{"formula": "Al5Sb3Se3", "sg": "No. 25", "xc": "DFT-PBEsol", "volume per atom [Å³/atom]": 28.1}
{"formula": "iron phosphorus trisulfide", "sg": "No. 2", "xc": "r²SCAN+rVV10", "volume per atom [Å³/atom]": 19.2, "measured": "FePS3 (C2/m): volume 19.57 Å³/atom (diffraction)"}
{"formula": "Zr2AgAl", "sg": "No. 47", "xc": "DFT (r2SCAN)", "volume per atom [Å³/atom]": 19.5}
{"formula": "RuPtAl2", "sg": "P4/mmm", "xc": "optPBE-vdW", "volume per atom [Å³/atom]": 14.0}
{"formula": "Cu2MgSnS4", "sg": "I-42m", "xc": "DFT (r2SCAN)", "volume per atom [Å³/atom]": 20.6}
{"formula": "InSI", "sg": "P21/c", "xc": "r²SCAN+rVV10", "volume per atom [Å³/atom]": 31.9}
{"formula": "La2NiO4", "sg": "Cmce", "xc": "r²SCAN+U", "volume per atom [Å³/atom]": 13.7, "measured": "volume 13.47 Å³/atom (diffraction)"}
{"formula": "AlGa3N3As", "sg": "Cm", "xc": "hybrid DFT (HSE06)", "volume per atom [Å³/atom]": 13.6}
{"formula": "Ti2CCl2", "sg": "No. 164", "xc": "rVV10", "volume per atom [Å³/atom]": 15.8}
{"formula": "ZrZnAlIn", "sg": "No. 47", "xc": "DFT-PBEsol", "volume per atom [Å³/atom]": 18.0}
{"formula": "Cd3SnS2Se2", "sg": "No. 65", "xc": "DFT-PBEsol", "volume per atom [Å³/atom]": 21.9}
{"formula": "ZrInAl2", "sg": "P4/mmm", "xc": "DFT-PBEsol", "volume per atom [Å³/atom]": 18.5}
{"formula": "MgCdPtO4", "sg": "No. 74", "xc": "DFT (r2SCAN)", "volume per atom [Å³/atom]": 12.2}
{"formula": "NiRhCuSb", "sg": "No. 216", "xc": "DFT (r2SCAN)", "volume per atom [Å³/atom]": 13.9}
{"formula": "Ga2SiO5", "sg": "No. 2", "xc": "DFT (r2SCAN)", "volume per atom [Å³/atom]": 10.0}
{"formula": "AgZn3InS5", "sg": "P1", "xc": "DFT (r2SCAN)", "volume per atom [Å³/atom]": 21.4}